The first electron affinity of nickel is 112 kJ/mol. Lanthanum's first electron affinity is 54 kJ/mol.